First-principles data

monoclinic La8Rh3Ir (Cm, No. 8) was studied in r2SCAN, where its per-atom electron population of the occupied Ir(5d) states equals 7.9 and its occupied Ir 5d band center relative to the Fermi level equals -2.88 eV.
Within PBEsol+DMFT, cubic Mn4Rh4Ir3PtSi4 (P-43m, No. 215) is found to have a largest long-lived d-shell local moment in the paramagnetic state of 3.755 μ_B and a max. d-shell μ_inst of 3.878 μ_B.
tetragonal La3Cu2AmO8 (P4mm, No. 99) was studied in r2SCAN, where its net magnetization equals 0.39 Bohr magnetons per atom.
Within HSE06, V2SiMoC4 (P3m1) (-1% biaxial strain in the (0001) plane) is found to have a calculated band gap of 0.00 eV.
ZnPbP2 (I-42d) (+1% biaxial strain in the (001) plane) was studied in r2SCAN+rVV10, where its energy difference ΔE with respect to the unstrained lattice equals 1.431 meV per atom and its average in-plane normal stress (+ tensile, − compressive) equals 0.959 GPa.
Mg2RuO4 (P4122) was studied in HSE06, where its calculated lowest direct bandgap equals 1.14 eV.
Within r2SCAN, triclinic Mg2(Se2O5)(SeO3) (P-1, No. 2) is found to have an electron effective mass along a direction 16° from [110] of 3.4 mₑ, a conduction-band effective mass 25° off the bc-plane normal of 4.4 mₑ and a m_e* at 17° from c of 13 mₑ.
Within r2SCAN+SOC, A15 Nb3Sn (Pm-3n, No. 223) (+2.4% uniaxial strain along [001]) is found to have a cell volume per atom of 18.8 A^3/atom. As measured, unstrained Nb3Sn (Pm-3n) has a volume of 18.42 Å³/atom (diffraction).
rhombohedral Li4NBr (R-3m, No. 166) was studied in HSE06, where its calculated band gap equals 2.77 eV.
triclinic C16H17NO6 (P-1, No. 2) was studied in r2SCAN+rVV10, where its shortest C–H distance equals 1.08 Å, its shortest C–O distance equals 1.21 Å, its shortest O–N distance equals 1.23 Å and its shortest C–C distance equals 1.33 Å.
Within PBEsol, orthorhombic ordered InP0.8Sb0.2 (Imm2, No. 44) is found to have a θ_D from elastic constants of 266.3 K.
orthorhombic NdCoSi2 (Cmcm, No. 63) was studied in r2SCAN, where its r2SCAN Fermi-surface spread of the superconducting gap Δ_k, including any spin-orbit correction equals 54 %, its clean-limit London penetration depth (r2SCAN, with any spin-orbit correction) equals 57 nm, its coherence length ξ of the defect-free superconductor from r2SCAN, with any correction for spin-orbit interaction equals 189 nm, its λ⟨ω²⟩ (r2SCAN, with any SOC correction) equals 271 meV² and its r2SCAN logarithmically averaged phonon energy ħω_log, with the spin-orbit coupling correction if any equals 15.5 meV.
Cs2MgNbTe4 (I-42m) was studied in r2SCAN, where its volumetric mass density equals 4.65 g/cm^3, its E_compound − E_competing phases equals 143 meV per atom and its cohesive energy E_c equals 3.23 eV atom⁻¹.
monoclinic SrTi3(BO3)4 (C2, No. 5) was studied in HSE06, where its calculated lowest direct bandgap equals 1.58 eV.
Within r2SCAN, tetragonal Zr2TiAgN (P4/mmm, No. 123) (remark: metallic, and in good metals electrons carry most of the heat) is found to have a K/G of 1.87, a longitudinal wave velocity of 6.20 km s⁻¹, a shear sound velocity of 3.46 km s⁻¹, a v_m of 3.85 km s⁻¹, a θ_Debye of 450 K and a lower limit of lattice thermal conductivity of 1.1 W/m-K.
the MgB2/diamond(001) interface was studied in r2SCAN, where its interfacial energy per unit area (γ_int) equals 3.73 J m-2.
CoCuP (P4/nmm) was studied in r2SCAN, where its hyperbolic bandwidth equals 0.00 eV and its mean interband ε″ (800–2500 nm) equals 23.
tetragonal Mg9InSn2 (P4/mmm, No. 123) was studied in SevenNet-0 (machine-learned potential), where its cell volume per atom equals 22.8 A^3/atom.
The (0001) face of hexagonal Ti2ZnN (P63/mmc, No. 194) (terminated by Ti over N and, on the other side, terminated by Zn over Ti) was studied in r2SCAN, where its mean surface excess energy per unit area equals 1.97 J m-2 and its average isotropic surface stress (positive = tensile) equals 2.0 N/m.
Within HSE06, Mg2Zn3Al (R-3m) (+1.6% biaxial strain in the (0001) plane, other dimensions held) is found to have a lowest ω_opt(Γ) (< 0 if imaginary) of 66.83 cm^-1.
Within PBEsol+DMFT, the (11-20) surface of TlCoBiCl6 (P312) (10.0 Å film) is found to have a largest long-lived d-shell local moment in the paramagnetic state of 2.940 μ_B and a max. d-shell μ_inst of 2.952 μ_B.
P63mc ZnO(10-10) on P63mc BeO(0001)A was studied in r2SCAN+rVV10, where its work of interfacial separation equals 1.52 J m-2, its shortest interatomic distance across the interface equals 1.63 Å and its interface dipole barrier equals 0.739 eV.
trigonal RbNaZnF6 (P312, No. 149) was studied in HSE06 (remark: doubtful: a missing or small moment may come from starting with too little spin, or none), where its lowest ω_opt(Γ) (< 0 if imaginary) equals -468.8 cm^-1.
Within r2SCAN, cubic Li4MgPd6Ag4Si16 (F-43m, No. 216) is found to have a cell volume per atom of 15.6 A^3/atom.
A native bismuth interstitial (Bi_i) in kyawthuite (BiSbO4) (C2/c, No. 15) was studied in r2SCAN with HSE06 band edges (remark: further charges may be stable), where its E_c − ε(3+/5+) equals 3.86 eV, its ε(2+/3+) − E_v equals 3.21 eV, its E_c − ε(2+/3+) equals 1.08 eV, its ε(1+/2+) − E_v equals 3.25 eV and its E_c − ε(1+/2+) equals 1.04 eV.
Y3Rh5Ga2 (P4/mbm) was studied in r2SCAN, where its interband part of Im ε(ω) at a photon energy of 3 eV equals 9.1 and its interband part of Im ε(ω) at a photon energy of 5 eV equals 9.6.
trigonal Ba5Sn6O15 (P-3m1, No. 164) was studied in r2SCAN+rVV10 with independent particles and HSE06's gap, where absorption reaches 1 per μm (remark: by direct transitions alone, 0.06 eV above the indirect gap), where its absorption onset (α = 1 μm⁻¹) equals 2.65 eV.
rhombohedral BSeF (R3m, No. 160) (at 600 K) was studied in r2SCAN+rVV10, where its constant-volume heat capacity equals 2.35 MJ/(m³ K).
Within r2SCAN+rVV10, Fddd BaAu2P4(001) on Fm-3m MgSe(100) is found to have a shortest interatomic distance across the interface of 2.44 Å.
tetragonal MoNi2Pt9 (P4/mmm, No. 123) was studied in r2SCAN, where its Mo spin moment magnitude (with SOC) equals 0.47 μ_B, its Ni spin moment magnitude (with SOC) equals 1.15 μ_B and its total spin moment M_spin with spin–orbit coupling (SOC) equals 4.29 μB per formula unit.
Within r2SCAN+rVV10, cubic BaTe(100)/cubic Si(100) is found to have a work of interfacial separation of 0.67 J m-2, a shortest interatomic distance across the interface of 2.61 Å and an interface dipole barrier of -1.71 eV.
monoclinic KO2F2 (C2/m, No. 12) was studied in HSE06, where its heat of formation equals -0.81 eV atom⁻¹.